- K2VCl4F2 [C2/m]: r2SCAN+U+rVV10 antiferromagnetic-to-paramagnetic transition temperature 1.9 K, T$_{MFA}$ 4.5 K, Curie-Weiss temperature θ$_{CW}$ -4.6 K, energy span of the magnon dispersion 2.3 meV, fastest spin-wave speed 1.8 km s⁻¹
- C$_8$H$_{10}$N$_4$NiO$_6$S$_2$ [P$\bar{1}$]: r2SCAN+rVV10 mean atomic volume 9.6 Å³ per atom; vs experiment: volume 9.99 Å³/atom (300 K, diffraction)
- SrTaO$_3$ [Imma]: DFT (r2SCAN) R at λ = 450 nm 5 %, R at λ = 550 nm 15 %, R at λ = 633 nm 77 %, R at λ = 650 nm 82 %
- Ca2CuCoN2 [Pmmm], at 300 K: DFT (r2SCAN) median group velocity of heat-carrying phonons along the direction of highest thermal conductivity 4.4 km s⁻¹, median τ$_{ph}$ (heat carriers, highest-κ direction) 6.3 ps
- Ag$_4$AuZn$_8$ [Pmm2]: DFT (r2SCAN) ε′(633 nm) -19, imaginary relative permittivity (2nk) at 633 nm 27
- C$_{11}$H$_{11}$NO$_3$S [P$\bar{1}$]: r2SCAN+rVV10 shifted to the HSE06 gap refractive index extrapolated to infinite wavelength 1.80, high-frequency dielectric constant ε$_∞$ 3.25, real part of the complex refractive index at 589 nm 1.85, Δn(λ → ∞) 0.395, birefringence at 589 nm 0.450, V-number 23
- Ag(AsF$_6$)F [Pnma], (001) face, top layer 2 F (out of AsF$_2$), then F, As (out of AsF$_2$) and F, from the bulk band edges: hybrid DFT (HSE06) surface EA 8.19 eV
- CsAcSe$_2$ [R$\bar{3}$m]: hybrid DFT (HSE06) theoretical bandgap 3.19 eV